First-principles data

## PtBr3 in R-3
HSE06 results
theoretical direct gap E_g^dir: 1.77 eV
theoretical electronic band gap E_g with SOC included: 1.64 eV
theoretical direct gap E_g,dir with spin-orbit coupling included: 1.64 eV

## Al2BeSe4 in Pmn21
HSE06 results
theoretical direct gap E_g^dir: 3.46 eV

## Er2Ba3P4S16 in Pbcn
HSEsol results
remark: 4f levels left out
theoretical direct gap E_g^dir: 3.37 eV

## C11H11BrN2O2 in P21
HSE06 results
theoretical direct gap E_g^dir: 2.44 eV
theoretical electronic band gap E_g with SOC included: 2.44 eV

## CsCdAuS2 in Cmme, on the r2SCAN+rVV10 structure
HISS results
theoretical direct gap E_g^dir: 3.60 eV

## CoNa3K3Br8 in R-3m
HSE06 results
theoretical direct gap E_g^dir: 4.06 eV

## TlCd2InO6H4F2 in P1
HSE06+D3 results
theoretical direct gap E_g^dir: 3.00 eV
theoretical electronic band gap E_g with SOC included: 2.81 eV
mass per unit volume: 6.51 g/cm³
energy above the convex hull of competing phases: 11 meV per atom

## MoTl6O12 in R-3
HSE06 results
theoretical direct gap E_g^dir: 1.45 eV
theoretical electronic band gap E_g with SOC included: 1.45 eV
theoretical direct gap E_g,dir with spin-orbit coupling included: 1.45 eV

## SrGa4O7 in C2/c
HSE06 results
theoretical direct gap E_g^dir: 4.37 eV
theoretical electronic band gap E_g with SOC included: 4.37 eV

## BiMg2O4 in C2/m
HSE06 results
theoretical direct gap E_g^dir: 1.49 eV

## Cr2AlGa2La3O12 in I-42d
HSE06 results
theoretical direct gap E_g^dir: 4.58 eV
theoretical electronic band gap E_g with SOC included: 4.55 eV

## C12H18Mn3N4O18 in P-1
HSE06 results
theoretical direct gap E_g^dir: 2.66 eV

## Bi2KRbS4 in C2
r²SCAN+rVV10 results
theoretical direct gap E_g^dir: 1.94 eV
theoretical electronic band gap E_g with SOC included: 1.46 eV

## TiInBa2S5 in Cmc21
HSE06 results
theoretical direct gap E_g^dir: 2.41 eV

## Na2SrPuBr8 in P2/m
r²SCAN+rVV10 results
theoretical direct gap E_g^dir: 0.50 eV
theoretical electronic band gap E_g with SOC included: 0.59 eV

## InScS2 in P63/mmc
GW (G0W0@r²SCAN) results
theoretical direct gap E_g^dir: 2.50 eV
QP weight at the VBM: 0.76
quasi-particle pole strength at the conduction band bottom: 0.78
theoretical electronic band gap E_g with SOC included: 1.21 eV
theoretical direct gap E_g,dir with spin-orbit coupling included: 2.48 eV

## Ti3Y2Ca3O12 in Ia-3d
HSE06 results
theoretical direct gap E_g^dir: 5.67 eV

## Na3AlB2O6 in P-3m1
r2SCAN results
theoretical direct gap E_g^dir: 3.51 eV

## Ti3Na2O7 in P21/m
HSE06 results
theoretical direct gap E_g^dir: 4.91 eV
lab value: optical gap = 3.7 eV (pristine, undoped, UV-vis diffuse reflectance)

## spinel Co2ZnO4, treated as non-magnetic
HSE06 results
theoretical direct gap E_g^dir: 4.06 eV
mass per unit volume: 6.29 g/cm³
lab value: Co2ZnO4 (Fd-3m): optical gap = 2.26 eV (film, optical transmission)

## Cu2Bi2O2TeSe in P4mm
HSE06 results
theoretical direct gap E_g^dir: 0.76 eV
theoretical electronic band gap E_g with SOC included: 0.25 eV
theoretical direct gap E_g,dir with spin-orbit coupling included: 0.28 eV

## NbCl4F in P-1
HSE06 results
theoretical direct gap E_g^dir: 3.72 eV
theoretical electronic band gap E_g with SOC included: 3.69 eV

## IrLaCa2O6 in P21/c
HSE06 results
theoretical direct gap E_g^dir: 1.47 eV

## HfSrBaO4 in I4mm
r2SCAN results
theoretical direct gap E_g^dir: 4.28 eV
theoretical electronic band gap E_g with SOC included: 4.17 eV

## RuZnCl6 in C2/m
HSE06 results
theoretical direct gap E_g^dir: 2.12 eV

## Al2SiSe in I-42d
HSE06 results
theoretical direct gap E_g^dir: 1.97 eV
theoretical electronic band gap E_g with SOC included: 1.77 eV

## Ca3Zn2O5 in Pmn21
r2SCAN results
theoretical direct gap E_g^dir: 1.17 eV

## EuCr2F12 in P-1
HSE06 results
theoretical direct gap E_g^dir: 1.15 eV

## TlLi2KF6 in R3
r2SCAN results
theoretical direct gap E_g^dir: 3.62 eV
theoretical electronic band gap E_g with SOC included: 3.58 eV

## CsTl2Bi2Cl9 in P-3m1
HSE06 results
theoretical direct gap E_g^dir: 3.78 eV
theoretical electronic band gap E_g with SOC included: 2.53 eV
theoretical direct gap E_g,dir with spin-orbit coupling included: 2.72 eV

## half-Heusler PdScSb
r2SCAN results
theoretical direct gap E_g^dir: 1.22 eV

## C6H7Cl2N in P21/c
r²SCAN+rVV10 results
theoretical direct gap E_g^dir: 3.07 eV